First-principles data

We ran r2SCAN on B₆Er₂Ni₂₁ [Fm3̄m, #225] and found that its electronic density of states at the Fermi level N(E_F) is 0.51 per eV per atom. When PdF2-type F₂Mg (under an applied pressure of 8 GPa) is calculated with LDA, the cell volume per atom is 9 A^3/atom. Experimentally, F2Mg (P42/mnm) at ambient pressure has a volume of 10.73 Å³/atom (diffraction). We ran r2SCAN+SOC on n-type conduction in Bi₄GeSTe₆ [P3̄m1, #164] (remark: The undoped crystal's own electrons and holes change the coefficient by 10 μV/K or more up to 10¹⁹ per cm³ at 300 K, up to 10¹⁹ at 600 K and up to 10²⁰ at 900 K, and the second set's often at heavier doping and lower temperature too. Those values hang on the gap, and on giving electrons and holes the same relaxation time. r2SCAN can close a real gap. HSE06 gives these bands a gap of 0.06 eV) and found that its thermopower S with 1e+20 carriers/cm³ at 900 K is -114 uV/K. When ErSc₂Te₆Tl₃ [C2/m, #12] is calculated with r2SCAN+rVV10 (remark: 4f levels left out), the energy above the convex hull is 3 meV per atom, the crystal density is 7.10 g/cm³ and the formation energy per atom including spin-orbit coupling is -1.086 eV/atom. When Fe₄MgMnO₈ [R3m, #160] is calculated with r2SCAN+U, the formation enthalpy is -1.9 eV/atom. When C₂PdRb₂ [P3̄m1, #164] is calculated with r2SCAN+SOC, the thermoelectric power of the undoped crystal parallel to the a axis at 900 K is -1008 uV/K and the c-axis Seebeck coefficient α_c (undoped, T = 900 K) is 95 uV/K. We ran r2SCAN+rVV10 shifted to the HSE06 gap on PtSSe [R3̄m, #166] and found that its calculated offset of the absorption onset above the band gap is 0.67 eV, its direct absorption onset at α = 10 μm⁻¹ is 1.65 eV, its direct absorption coefficient at 589 nm is 40 per μm and its ideal solar cell efficiency η (thickness L = 0.5 μm, direct absorption) is 13.0 %. When AgAlCd₂Se₄ [I4̄2m, #121] is calculated with r2SCAN+rVV10, the mean on-site interatomic force constant (IFC) for Ag is 47 N/m, the mean on-site interatomic force constant (IFC) for Cd is 90 N/m, the mean on-site interatomic force constant (IFC) for Al is 170 N/m and the mean on-site interatomic force constant (IFC) for Se is 129 N/m. When MoS₈W₃ [P6̄m2, #187] is calculated with r2SCAN+rVV10, the magnetic moment is 0.0 μB per atom. We ran r2SCAN on La₅Mg₂Ru₃ [I2₁3, #199] and found that its elastic stiffness C11 is 87.9 GPa. When monolayer MoSi₂N₄ on a PtTe electrode is calculated with r2SCAN+rVV10 with HSE06 band edges (remark: this method failed a lab check: a barrier's change between two contacts, against spectra), the electron injection barrier is 1.089 eV and the hole injection barrier is 1.288 eV. When GeLi₃Sc₃Se₈ [R3̄m, #166] is calculated with HSE06, the calculated E_gap is 0.1 eV. We ran r2SCAN on HfNi₈Y₃ [R3m, #160] and found that its formation enthalpy is -0.4 eV/atom. When the (101̄0) Al₆RuSi₂ surface [P6̄2m, #189] (5.8-Å-thick slab) is calculated with PBEsol, the electron work function is 4.1 eV. When Al₄Rh₅Ta [P4/mmm, #123] is calculated with r2SCAN (remark: metallic, and in good metals electrons carry most of the heat), the B/G ratio is 1.83, the speed of longitudinal sound waves is 6.32 km/s, the shear wave velocity is 3.56 km/s, the average acoustic velocity is 3.96 km/s, the Θ_D is 493 K and the minimum phonon thermal conductivity is 1.3 W/(m K). When the (111) Ba₃S₄Sr surface [P4/mmm, #123] (outermost layer BaS, subsurface BaS and SrS, from the bulk band edges) is calculated with HSE06, the CBM depth below vacuum is 1.9 eV. We ran r2SCAN on a neutral Rh vacancy defect in NbRh₂Zn [I4/mmm, #139] (32-site supercell, all Δμ = 0 relative to the elemental phases) and found that its defect formation energy is 2.6 eV. When K2PdF6 [P-3m1] is calculated with r2SCAN, the mean vibrational wavenumber of the K sublattice is 117 1/cm, the mean vibrational wavenumber of the Pd sublattice is 274 1/cm and the mean vibrational wavenumber of the F sublattice is 301 1/cm. When Cu₂SrZn₅ [Immm, #71] is calculated with r2SCAN, the elastic stiffness C11 is 86.4 GPa, the elastic stiffness C12 is 51.7 GPa, the elastic stiffness C13 is 49.4 GPa, the elastic stiffness C22 is 120 GPa, the elastic stiffness C23 is 45.6 GPa and the elastic stiffness C33 is 87.8 GPa. When Cl₆InSb [P3, #143] is calculated with r2SCAN+rVV10, the Sb quadrupolar coupling constant C_Q (absolute value) is 21.6 MHz and the highest-frequency Sb NQR line is 6.49 MHz. We ran r2SCAN+U on B₄CaMo₃O₁₂ [C2, #5] and found that its calculated minimum direct band gap is 0.82 eV. When Co5Al3 [Cmmm] is calculated with r2SCAN, the elastic stiffness C11 is 289 GPa, the elastic stiffness C12 is 140 GPa, the elastic stiffness C13 is 140 GPa, the elastic stiffness C22 is 370 GPa, the elastic stiffness C23 is 60.0 GPa and the elastic stiffness C33 is 371 GPa. When AlCuGaSr [R3m, #160] is calculated with r2SCAN, the formation enthalpy is -0.3 eV/atom. We ran r2SCAN on Ti4Cr9 [R-3m] and found that its electronic density of states at the Fermi level N(E_F) is 0.59 per eV per atom.